According to r2SCAN+rVV10, Au2SiS4 (P2/c, #13) has a density ρ of 5.41 g/cm³, an energy relative to competing phases of 79 meV/atom and an E_coh per atom of 3.83 eV/atom. According to PBEsol, LaNi4Ga (P-6m2, #187) has a phonon-limited resistivity along the most conductive direction at 300 K of 15.31 μΩ-cm, a resistivity anisotropy ρ_max/ρ_min of 2.64, a resistivity due to phonon scattering at 77 K, calculated with Ziman's formula of 4.61 μΩ-cm, a phonon-limited TCR at 300 K of 0.36 % per K, a τ_Drude(300 K) of 14.3 fs and an unscreened plasma energy ħω_p calculated with the PBEsol functional of 3.62 eV. According to PBEsol, the (1 1 0) surface of MnS (Fm-3m, #225) (6.8 Å film) has a theoretical E_gap of 0.00 eV. At the r2SCAN level, 10^19 cm⁻³ Na-doped SnS from growth at 700 °C and anion share 1 shows a common logarithm of the number of holes per cubic centimeter of 20.41, a log10(compensating charge concentration [cm^-3]) of 15.13, a log₁₀ of the solute saturation concentration in cm⁻³ of 20.73 and a chemical potential excess over saturation of -0.469 eV. According to PBE, Lu2CoZn4Pb4 (Pmm2, #25) has an average volume per atom of 21.9 Å^3/atom. At the r2SCAN level, CaPtN (P4_2/mmc, #131) shows a ΔEf of -0.84 eV/atom. According to r2SCAN+U, Co2TeO6 (P2, #3) has an average volume per atom of 9.7 Å^3/atom. According to PBEsol, tetragonal BaO2 (I4/mmm, #139) (at 10 GPa) has an electron effective mass of 0.53 m0. According to r2SCAN, Pb5Sn2Te8 (P-3m1, #164) has a ΔEf of -0.38 eV/atom. At the r2SCAN+rVV10 level, Rb2KBiBr6 (Fm-3m, #225) shows a ΔEf of -1.49 eV/atom. According to r2SCAN, brannerite-type CuV2O6 (C2/m, #12) has a largest atom-resolved magnetic moment of 0.66 μ_B, a magnetisation μ0M of 0.00 T and an energy of the lowest non-ferromagnetic order relative to the ferromagnetic state of -4 meV per magnetic atom. Experiment gives CuV2O6 (triclinic, P-1) an ordered moment of 0.7 μB (for Cu, 0 K, powder neutron diffraction with NMR extrapolation). According to r2SCAN, CaPd2As2 (I4/mmm, #139) has a resistivity ρ at 300 K of 26.6 μΩ-cm. According to r2SCAN+rVV10, Ac2MnVO6 (R-3, #148) has a ΔEf of -3.20 eV/atom. At the r2SCAN+rVV10 level, Y2Ni2Pb (Cmmm, #65) shows a density ρ of 8.14 g/cm³, an energy relative to competing phases of 25 meV/atom, an E_coh per atom of 4.84 eV/atom and an electronic DOS g(EF) of 0.60 per eV per atom. According to r2SCAN+U, Ni2TiO4 (Cmmm, #65) has a ΔEf of -2.03 eV/atom. According to r2SCAN, Ca2Mg3Hg3Sb (P6_3/mcm, #193) has an average volume per atom of 26.8 Å^3/atom. At the rev-vdW-DF2 level, Si6GeC3Sn2 (Cm, #8) (remark: doubtful) shows a DOS near EF (about ±0.4 eV) of 0.110 states/eV per atom. At the r2SCAN level, V4C3H2 (R-3m, #166) shows a total magnetic moment per atom of 0.00 Bohr magnetons per atom. At the r2SCAN level, BaTe2O7 (C2/c, #15) shows a modulus of rigidity of 61 GPa and a Young's modulus of elasticity of 152 GPa. According to r2SCAN+rVV10, Gd2Lu3P4 (R-3m) has a density ρ of 7.59 g/cm³, an E_coh per atom of 5.64 eV/atom and an electronic DOS g(EF) of 0.305 per eV per atom. At the PBE level, HfNb2Mo3N6 (P-6m2) (P-6m2 order with 17% unlike pairs) shows a theoretical E_gap of 0.00 eV. According to phonons alone in r2SCAN, at 300 K, La2Mg2BeSi3 (Amm2, #38) has an electron mean free path λ at 300 K (r2SCAN) of 8.2 nm. According to r2SCAN, Pt5AlP (P4/mmm, #123) has a ΔEf of -0.66 eV/atom. At the r2SCAN+rVV10 level, ZnTe (P6422) shows a ΔEf of -0.39 eV/atom. When ZnTe (zincblende (B3), F-43m) is measured, the formation enthalpy is -120 kJ/mol (298 K).